MoReS4 (Pmma), free-standing 2D crystal, 2-layer stack
functional: rev-vdW-DF2
cleavage energy E_cl: 0.54 J m-2

full-Heusler Co2FeSi
functional: PW91
⟨v_F⟩: 2.446 10⁵ m/s
largest atomic spin magnetic moment: 2.639 μ_B
lab value: ordered moment = 2.6 μB (L2_1 full Heusler, for Fe, 300 K, XMCD at L2)

Rh3S2Sn2 (R-3m), same cell size and shape as Ni3Sn2S2
functional: GGA-PBEsol
room-temperature resistivity: 89.0 μΩ cm

BIrSr (P-6m2)
functional: r²SCAN
CIELAB a* − b*: 0.00

TiP-type zirconium monoarsenide, at 8 GPa
functional: r²SCAN
D(E) averaged from about 0.2 eV below to about 0.2 eV above E_F: 0.291 states/eV per atom

Cl3O2P (Pc)
functional: r²SCAN+D4
D_calc: 1.95 g/cm3
energy relative to competing phases: 187 meV/atom

MgMnO3 (R3c), transition: Curie
functional: r²SCAN+U fit to orders, mean field
mean-field Curie temperature from energy mapping: 137 K

SSeSn2 (Pmn21)
functional: r²SCAN+rVV10
D_calc: 5.59 g/cm3
energy relative to competing phases: 5 meV/atom
cohesive energy E_c: 3.67 eV atom⁻¹

MoP2Se2 (P63/mmc)
functional: r²SCAN+D4
D_calc: 5.03 g/cm3
energy relative to competing phases: 32 meV/atom

Al5Ca3Sc4 (P4/mmm)
functional: r²SCAN
volume: 23.5 Å³ per atom

NbRu6Ta (P4/mmm), -0.8% biaxial strain parallel to (001)
functional: PET-MAD-S 1.6 (machine-learned potential)
volume: 14.5 Å³ per atom

delafossite AgN2Ta
functional: r²SCAN
electronic part of the relative permittivity (ε_el): 11.60

AgScSn (F-43m)
functional: GGA-PBEsol
D(E) averaged from about 0.2 eV below to about 0.2 eV above E_F: 0.147 states/eV per atom
modulus of rigidity (Hill average): 39.63 GPa
E_Hill: 103.2 GPa
elastic stiffness coefficient c11: 123.5 GPa
elastic stiffness coefficient c12: 68.90 GPa
elastic stiffness coefficient c44: 50.90 GPa

ZrSiSe (P4/nmm)
functional: r²SCAN+rVV10
formation energy from the elements: -1.24 eV atom⁻¹

FeIr4Mn (P4/mmm), transition: Néel
functional: PBE force theorem
Curie–Weiss temperature from the magnetic force theorem: -849 K
magnon bandwidth from the magnetic force theorem: 215 meV
spin-wave velocity c from force-theorem calculations: 33.3 km s⁻¹

cubic dirubidium telluride
functional: GGA-PBE
computed E_g (direct): 2.053 eV